Calculated properties

GGA-PBEsol run on BeZnSeTe in R3m, +1% uniaxial deformation along [0001] finished: bulk modulus K = 62 GPa
r²SCAN run on Ag in Fm-3m, +1.5% biaxial strain in the (001) plane finished: volume = 17.4 A^3/atom; vs measured: unstrained Ag (Fm-3m): volume 17.05 Å³/atom (293 K, diffraction)
HSE run on CuI in P-3m1 finished: magnetic moment = 0.00 μB/atom
r²SCAN run on ordered ZnSiSb0.75As1.25 in P1 finished: electron effective mass m* = 0.15 m₀
r²SCAN run on La4O4(SO4)S in C2 finished: volumetric mass density = 5.19 g/cc, crystal binding energy relative to isolated atoms = 6.25 eV per atom
PET-OMat-S (machine-learned potential) run on InCu2Sn in P-6m2 finished: bulk modulus K = 72 GPa
r2SCAN+rVV10 run on AgZn2InTe4 in I-4 finished: magnetic moment = 0.00 μB/atom
PBE+U run on Pd3In2MnO8 in P-1 finished: highest spin moment of any atom = 3.990 μ_B